crystal; space group; system; measured; functional; remark; result
intermetallic PtNi2Co3; P4/mmm, #123; cell parameters taken from PtNi2Al3; -; PBEsol; -; lowest zone-centre optic mode frequency (negative when imaginary) 79.89 cm-1
caesium metaperiodate; Pnma, #62; -; -; r2SCAN; -; "Bader volume averaged over Cs sites 35.8 Å^3; Bader volume averaged over I sites 13.3 Å^3; Bader volume averaged over O sites 19.4 Å^3"
MnAl2Se3S; P1; at 300 K; -; r2SCAN; -; "phonon frequency below which 50% of the heat is carried for a grain size of 100 nm 51 cm-1; phonon frequency below which 90% of the heat is carried for a grain size of 100 nm 113 cm-1"
intermetallic ZrPd6Au2; P4_2/mnm, #136; -; -; r2SCAN; -; "NN Zr–Pd separation 2.77 Å; NN Pd–Au separation 2.78 Å"
C10H11N3O; Cc, #9; -; -; r2SCAN + SOC; -; "valence-band spin splitting 0.00 meV; CB spin splitting 0.00 meV"
lithium copper aluminum oxide (Li4CuAl3O8); R-3m, #166; -; -; r2SCAN; -; splitting between the top valence band and the next same-spin band 0.39 eV
β1-InMg3; -; -; -; r2SCAN; -; "plasma energy 6.02 eV; Fermi-surface rms average of vF 9.17 ×10⁵ m/s; ρ·λ 13.0 ×10⁻¹⁶ Ω m²; smallest intraband plasma frequency 5.97 eV; plasma frequency along the direction where it is highest 6.04 eV; resistivity × MFP along the best axis 12.9 ×10⁻¹⁶ Ω m²"
Se2S; P1, #1; -; -; r2SCAN; -; "refractive index with the optical electric field at polar angle 42° from the z-axis and azimuthal angle −2° from the x-axis 2.099; refractive index with the optical electric field at polar angle 88° from the z-axis and azimuthal angle −94° from the x-axis 2.279; refractive index with the optical electric field at polar angle 48° from the z-axis and azimuthal angle 175° from the x-axis 2.892"
CsCl-type InRh; -; -1.5% isotropic strain within the (001) plane; -; r2SCAN; -; "density of states N(E) averaged over approximately EF ± 0.2 eV 0.370 states/eV per atom; average vF 5.545 10⁵ m/s; direction-averaged in-plane stress σip (positive for tension) 0.596 GPa"
interfacial Te occupying the P site at the Au(001)/InP(001) contact; -; 0.72·10¹⁴ at./cm²; -; r2SCAN; "the Fermi level reaches a band edge; an idealized interface; this method failed its lab check on Si and Ge"; dopant-induced shift of the electron Schottky barrier -0.16 eV
Ba5Si2N6; C2/c; -; -; r2SCAN; -; effective mass of electrons 0.62 m₀
La0.5Bi0.5GaO3/yttrium scandate heterojunction (substrate: La0.5Bi0.5GaO3(001)); -; -; -; a dielectric-dependent hybrid + SOC; -; "valence band offset ΔEv (positive if lower in the second layer) 0.674 eV; calculated energy gap of the first layer 4.082 eV; calculated energy gap of the second layer 6.870 eV"
lanthanum chromium triantimonide; Pbcm, #57; -; bulk modulus 79.8 GPa (orthorhombic Pbcm, 300 K, synchrotron powder XRD in diamond anvil cell); r2SCAN+rVV10; -; "slope of ln(magnetic moment) vs. ln(volume) 0.72; B 66.4 GPa"
Zr2Ti2CrN5; R3m; neutral Ti vacancy (site 1 of 2), 40-atom cell, from the pure elements; -; PBEsol; -; formation enthalpy 4.08 eV
SrBiO(BO3); P21/c; -; -; r2SCAN shifted to the HSE06 gap; -; "refractive index n (λ → ∞) 1.95; high-frequency dielectric constant 3.81; refractive index n (λ = 589 nm) 2.00; birefringence in the long-wavelength limit 0.075; birefringence Δn at 589 nm 0.084; Vd 29"
intermetallic Zr3RuRh2; P4/mmm, #123; -; -; r2SCAN; -; "second-order elastic constant C11 241 GPa; second-order elastic constant C12 134 GPa; second-order elastic constant C13 168 GPa; second-order elastic constant C33 205 GPa; second-order elastic constant C44 50.0 GPa; second-order elastic constant C66 50.2 GPa"
zirconium ruthenium telluride (Zr6RuTe2); P-62m, #189; -; -; r2SCAN; -; intrinsic resistivity at 300 K 63.0 uOhm cm
intermetallic Y4PtZn2Al; R-3m, #166; -; -; r2SCAN; -; "Bader volume averaged over Y sites 16.6 Å^3; Bader volume averaged over Pt sites 33.7 Å^3; Bader volume averaged over Zn sites 24.8 Å^3; Bader volume averaged over Al sites 29.2 Å^3"
L12 Pt3Co; -; +1.5% isotropic strain within the (001) plane; unstrained Pt3Co (Cu3Au type, Pm-3m): ordered moment 1.64 μB (for Co, atomically ordered); HSE06; -; "density of states N(E) averaged over approximately EF ± 0.2 eV 0.487 states/eV per atom; spin polarization ratio near the Fermi energy -1.33 %; highest spin moment of any atom 2.498 Bohr magnetons; energy relative to the unstrained structure 3.576 meV atom⁻¹; direction-averaged in-plane stress σip (positive for tension) 2.846 GPa"
yttrium nickel aluminum germanide (Y4Ni2AlGe4); C2/m, #12; -; -; r2SCAN; -; "Bader volume averaged over Y sites 15.7 Å^3; Bader volume averaged over Ni sites 15.9 Å^3; Bader volume averaged over Al sites 22.1 Å^3; Bader volume averaged over Ge sites 24.0 Å^3"
intermetallic TiCu2Ga; F-43m, #216; -; -; SOGGA11; -; lowest zone-centre optic mode frequency (negative when imaginary) 157.4 cm-1
calcium silver fluoride (Ca4Ag3F12); Im-3, #204; -; -; r2SCAN; -; "one-dimensional rms displacement of Ag atoms at 298 K 0.163 Å; one-dimensional rms displacement of Ca atoms at 298 K 0.106 Å; one-dimensional rms displacement of F atoms at 298 K 0.161 Å"
intermetallic Ti3Fe; P6_3/mmc, #194; -; -; HSE06; -; calculated band gap 0.00 eV
intermetallic RuIr6Ga; P4/mmm, #123; -; -; r2SCAN; -; "plasma energy 5.40 eV; Fermi-surface rms average of vF 5.39 ×10⁵ m/s; ρ·λ 9.70 ×10⁻¹⁶ Ω m²; smallest intraband plasma frequency 3.94 eV; plasma frequency along the direction where it is highest 5.99 eV; resistivity × MFP along the best axis 8.02 ×10⁻¹⁶ Ω m²"
hafnium ruthenium boride (Hf2Ru6B); Fm-3m, #225; C_B center, 1 in every 4 substituted; -; HSE06; -; energy of substitution 0.24 eV
dysprosium orthoniobate; C2/c, #15; -; -; r2SCAN; 4f levels left out; "convex hull distance ΔE_hull 0.0 meV atom⁻¹; calculated density 7.21 g/cc"
SiGe2; Imm2, #44; -; -; r2SCAN; -; calculated band gap 0.74 eV
C15H14BrNO4; P1, #1; -; -; r2SCAN+rVV10; -; "second-order elastic constant C45 1.6 GPa; second-order elastic constant C46 -2.8 GPa; second-order elastic constant C56 1.1 GPa"
potassium fluoroboratoberyllate; R-3c, #167; -; KBe2(BO3)F2 (R32): optical gap 8.45 eV (UV absorption edge), optical gap 8.43 eV (UV absorption edge); HSE06; -; "calculated min. direct gap 8.13 eV; calculated Eg (with SOC) 8.12 eV"
AlBO3; P6322; temperature: 300, grain: 20; -; HSE06; -; lattice part of the thermal conductivity parallel to c at 300 K (Boltzmann transport theory, HSE06 hybrid DFT) 29.43 W/(m·K)
NiAs-type SnCu; P63/mmc; +1.2% biaxial strain in the (10-10) plane; -; PBEsol; -; lowest zone-centre optic mode frequency (negative when imaginary) 112.0 cm-1
beryllium monosulfide; R3m, #160; at a temperature of 300 K; -; r2SCAN; -; "50% quantile of the κL-weighted phonon frequency distribution 145 cm-1; 90% quantile of the κL-weighted phonon frequency distribution 258 cm-1"